Computed values

Crystal  Symmetry  System  Functional  Volume [Å³ per atom]  observed
Cu1 Hf4 Pd1  Cmmm  -  DFT-r2SCAN  19.0  -
Ba2 H8 Zr1  Pnma  -  DFT-r2SCAN  13.7  -
C3 Si2 Ti1  I-4m2  -  MACE-MPA-0+D3(BJ) (machine-learned potential)  11.1  -
Ge3 Si2 Sn1  Cm  -  PET-OMAD-S (machine-learned potential)  23.4  -
Na1 P1  P2_12_12_1  -  DFT-HSE06  21.4  volume 21.60 Å³/atom (diffraction)
RbCuCdSe2  Cmme  -  r2SCAN+rVV10  27.1  -
Sc5 Te6  P-3m1  -  r2SCAN+rVV10  27.2  -
Ag4 Au4 Pd1  I4/mmm  -  DFT-r2SCAN  17.1  -
Pa1 Rb3 Se8  I-42m  -  r2SCAN+rVV10  32.9  -
Pt  R-3m  under biaxial strain of -1% in the (0001) plane  DFT-PBEsol  15.0  unstrained Pt (Fm-3m): volume 15.08 Å³/atom (diffraction)
CaIrO3  Cmcm  -  DFT-r2SCAN  11.3  volume 11.31 Å³/atom (205 K, diffraction)
Ag1 Al3 Bi2 Se2  P-4m2  under 3 GPa  DFT-r2SCAN  26.8  -
B2 Rh5 Sn1 Y2  P4/mbm  -  DFT-r2SCAN  14.8  -
MnGa2O4  I-4  -  r2SCAN+U  13.6  -
Au3 Pt7 Se20  C2/m  -  r2SCAN+rVV10  20.7  -
RuSi  P4/nmm  -  DFT-r2SCAN  13.2  -